Simulation summary

At the r²SCAN+rVV10 level, Nb2Ni3P4 (Cmce) shows a cell volume per atom of 12.7 Å³ per atom.

At the r²SCAN+U level, KMn2O(HPO4)(PO4) (P21/m) (remark: without LO-TO splitting) shows a maximum zone-center phonon frequency (no LO-TO splitting) of 3572 cm⁻¹.

According to LAK, fluorite-type cobalt disilicide (Fm-3m) (+1% biaxial strain in the (001) plane) has a cell volume per atom of 12.8 Å³ per atom. As measured, unstrained CoSi2 (Fm-3m) has a volume of 12.87 Å³/atom (diffraction).

At the r²SCAN+U level, ZnW2O6 (Cc) shows an average QTAIM charge of Zn of 1.37 e, an average QTAIM charge of W of 2.91 e and an average QTAIM charge of O of -1.20 e.

According to r²SCAN, Ca3AlO (Pm-3m) has an electric field gradient (EFG) V_zz at calcium nuclei of -3.14 ×10²¹ V/m², a Ca-site field-gradient asymmetry parameter of 0.00, a size of the Ca NMR quadrupolar coupling C_Q of 3.10 MHz, a highest-frequency Ca NQR line of 0.664 MHz, an electric field gradient (EFG) V_zz at aluminum nuclei of 0.00 ×10²¹ V/m² and an electric field gradient (EFG) V_zz at oxygen nuclei of 0.00 ×10²¹ V/m².

According to r²SCAN, MnAl3 (Pmmn) has a worst-axis resistivity scaling figure of merit ρ_0 × λ of 82.6 ×10⁻¹⁶ Ω m².

At the HSE level, ThVO4 (I41/amd) shows a calculated electronic band gap of 2.48 eV.

According to r²SCAN, Rb2ZnI3Cl (Immm) has a cell volume per atom of 37.9 Å³ per atom.

According to r²SCAN, the (001) Nb2Al surface (P42/mnm) (top layer Nb6Al5, then 4 Nb) has a work function of 4.22 eV.

At the r²SCAN+rVV10 level, InAsSe (Pnma) shows a C44 of 22.8 GPa, a C55 of 2.2 GPa and a C66 of 21.3 GPa.

At the DD-RSH-CAM with spin-orbit coupling level, NaInTe2 (I-42d) shows a calculated DD-RSH-CAM direct–fundamental gap difference E_g,dir − E_g of 0.00 eV.

At the MACE-MPA-0 (machine-learned potential) level, Sc2Rh4Au2B (I4/mmm) shows a bulk modulus B of 170 GPa.

At the r²SCAN+rVV10 level, AgSeBr4 (C2/c) shows a g(E_F) of 0.28 per eV per atom.

At the r²SCAN level, the (010) surface of Cs2CaTe2 (Ibam) shows a surface ionization potential (IP) of 3.85 eV.

At the r²SCAN level, calcium ferrite-type magnesium aluminum oxide shows a gravimetric heat capacity (T = 300 K) of 0.847 J g⁻¹ K⁻¹.

At the r²SCAN shifted to the HSE06 gap level, CsLiHfF6 (P-31c) shows a lowest photon energy with direct absorption coefficient α_dir ≥ 1 μm⁻¹ of 9.44 eV, a calculated absorption onset energy minus bandgap of 0.33 eV, a lowest photon energy with direct absorption coefficient α_dir ≥ 10 μm⁻¹ of 9.84 eV, a direct-transition absorption coefficient α(589 nm) of 0.00 per μm and a η_max of an ideal 0.5 μm thick solar cell (direct transitions only) of 0.0 %.